Calculated properties

## Al₃GaNb₄Zr₄ (Amm2, orthorhombic)
PBEsol+DMFT results
coefficient of the T-linear term in the electronic heat capacity: 27.08 mJ/(mol K²)

## CoO₂Pd delafossite, +1.2% shear deformation between [112̄0] and [0001]
PBEsol+DMFT results
coefficient of the T-linear term in the electronic heat capacity: 1.400 mJ/(mol K²)
experiment: unstrained CoO2Pd (R-3m): Sommerfeld coefficient 1.28 mJ/(mol K²)

## AlCo₂In (P3̄m1, trigonal)
PBEsol+DMFT results
coefficient of the T-linear term in the electronic heat capacity: 12.816 mJ/(mol K²)

## Ga₂Ir₃Ni (P3̄m1, trigonal)
PBEsol+DMFT results
coefficient of the T-linear term in the electronic heat capacity: 14.640 mJ/(mol K²)

## Co₄Ni₃Pt (C2/m, monoclinic), biaxially strained by -2.25% in the (100) plane
PBEsol+DMFT results
coefficient of the T-linear term in the electronic heat capacity: 123.68 mJ/(mol K²)

## GaNiSrZn (R3m, rhombohedral)
PBEsol+DMFT results
coefficient of the T-linear term in the electronic heat capacity: 5.920 mJ/(mol K²)

## CHfNbS (P6₃mc, hexagonal)
PBEsol+DMFT results
coefficient of the T-linear term in the electronic heat capacity: 3.616 mJ/(mol K²)

## Al₂Fe₃Ge (P6₃/mmc, hexagonal), (101̄0) slab, thickness t = 8.4 Å
PBEsol+DMFT results
coefficient of the T-linear term in the electronic heat capacity: 130.74 mJ/(mol K²)

## Fe₄TaZn (F4̄3m, cubic)
PBEsol+DMFT results
coefficient of the T-linear term in the electronic heat capacity: 48.426 mJ/(mol K²)

## infinite-layer CuO₂Sr, biaxially strained by -1.6% in the (001) plane
PBEsol+DMFT results
coefficient of the T-linear term in the electronic heat capacity: 2.772 mJ/(mol K²)

## CoSn, (101̄0)-oriented slab, t ≈ 10 Å, outermost Sn atoms replaced with Pb
PBEsol+DMFT results
coefficient of the T-linear term in the electronic heat capacity: 7.274 mJ/(mol K²)

## BV₂ (I4/mcm, tetragonal)
PBEsol+DMFT results
coefficient of the T-linear term in the electronic heat capacity: 5.379 mJ/(mol K²)

## IrNiSi (P4/nmm, tetragonal), (001) slab, thickness t = 11.9 Å
PBEsol+DMFT results
coefficient of the T-linear term in the electronic heat capacity: 5.457 mJ/(mol K²)

## Rh₂Ru (Immm, orthorhombic)
PBEsol+DMFT results
coefficient of the T-linear term in the electronic heat capacity: 7.770 mJ/(mol K²)

## LaNi2Si (R-3m)
PBEsol+DMFT results
coefficient of the T-linear term in the electronic heat capacity: 7.696 mJ/(mol K²)

## W3Pt2Ni (P4/mmm)
PBEsol+DMFT results
coefficient of the T-linear term in the electronic heat capacity: 9.726 mJ/(mol K²)